First-principles data

Within DFT-r2SCAN, Ir3 O16 Ru1 Sr8 [#82] is found to have a convex hull distance ΔE_hull of 3 meV atom⁻¹, a crystal binding energy relative to isolated atoms of 5.36 eV atom⁻¹, a DOS(EF) of 0.04 per eV per atom, a bare Sommerfeld coefficient of 2.8 mJ/(mol K²), a crystallographic density Dx of 7.01 g/cc and a formation energy E_f calculated with spin–orbit coupling (SOC) of -2.254 eV atom⁻¹.

Within PBEsol+DMFT, V6NO [R-3] is found to have a γ of 20.216 mJ/(mol K²).

Ag1 I4 V1 [#12] was studied in r²SCAN+U+rVV10, where its convex hull distance ΔE_hull equals 12 meV atom⁻¹, its DOS(EF) equals 0.56 per eV per atom, its bare Sommerfeld coefficient equals 7.98 mJ/(mol K²), its crystallographic density Dx equals 5.63 g/cc and its formation energy E_f calculated with spin–orbit coupling (SOC) equals -0.456 eV atom⁻¹.

Co1 Ir1 Ti6 [#139] ([110]–[001] shear strain: +4.5%) was studied in PBEsol+DMFT, where its γ equals 36.168 mJ/(mol K²).

Within DFT-r2SCAN, HfGeO4 [I41/a] is found to have a 300 K volume of 10.42 Å³/atom, a ρ(300 K) of 8.37 g/cc, a static bulk modulus of 235 GPa, a bulk modulus at 0 K of 230 GPa, a bulk modulus at 300 K of 227 GPa and a Cp(300 K) of 108.0 J/(mol K). Experimentally, it has a volume of 10.34 Å³/atom (diffraction) and a bulk modulus of 242 GPa (high-pressure angle-dispersive powder X-ray diffraction).

Within r²SCAN, harmonic, at constant volume, YNiGe3 [Cmmm] is found to have a constant-volume heat capacity at 298 K (r2SCAN, harmonic approximation) of 117.0 J/(mol K).

Within r²SCAN+rVV10, C1 Zn1 [#164] is found to have a convex hull distance ΔE_hull of 85 meV atom⁻¹, a crystal binding energy relative to isolated atoms of 4.61 eV atom⁻¹, a DOS(EF) of 0.14 per eV per atom, a bare Sommerfeld coefficient of 0.68 mJ/(mol K²) and a crystallographic density Dx of 5.05 g/cc.

Within PBEsol+DMFT, the (001) surface of Pd2Ni [I4/mmm] (16.3 Å film) is found to have a γ of 36.18 mJ/(mol K²).

Ga1 La3 Si3 [#44] was studied in DFT-r2SCAN, where its convex hull distance ΔE_hull equals 7 meV atom⁻¹, its crystal binding energy relative to isolated atoms equals 4.89 eV atom⁻¹, its DOS(EF) equals 0.46 per eV per atom, its bare Sommerfeld coefficient equals 7.49 mJ/(mol K²) and its crystallographic density Dx equals 5.52 g/cc.

UHfS4 [Imma] was studied in r²SCAN+rVV10, where its convex hull distance ΔE_hull equals 72 meV atom⁻¹, its crystal binding energy relative to isolated atoms equals 5.90 eV atom⁻¹, its DOS(EF) equals 0.20 per eV per atom, its bare Sommerfeld coefficient equals 2.76 mJ/(mol K²), its crystallographic density Dx equals 5.77 g/cc and its formation energy E_f calculated with spin–orbit coupling (SOC) equals -1.731 eV atom⁻¹.

Be1 Hg1 Te2 [#33] was studied in r²SCAN+rVV10, where its phonon contribution to the entropy (T = 50 K) equals 33.6 J/(mol K), its phonon contribution to the entropy (T = 100 K) equals 71.2 J/(mol K), its phonon contribution to the entropy (T = 200 K) equals 122.8 J/(mol K), its phonon contribution to the entropy (T = 298 K) equals 158.0 J/(mol K), its phonon contribution to the entropy (T = 600 K) equals 224.0 J/(mol K) and its phonon contribution to the entropy (T = 1000 K) equals 274.0 J/(mol K).

Within DFT-r2SCAN, Y2AgZn4Ga3 [P-4m2] is found to have a convex hull distance ΔE_hull of 33 meV atom⁻¹, a crystal binding energy relative to isolated atoms of 3.00 eV atom⁻¹, a DOS(EF) of 0.30 per eV per atom, a bare Sommerfeld coefficient of 7.1 mJ/(mol K²) and a crystallographic density Dx of 6.88 g/cc.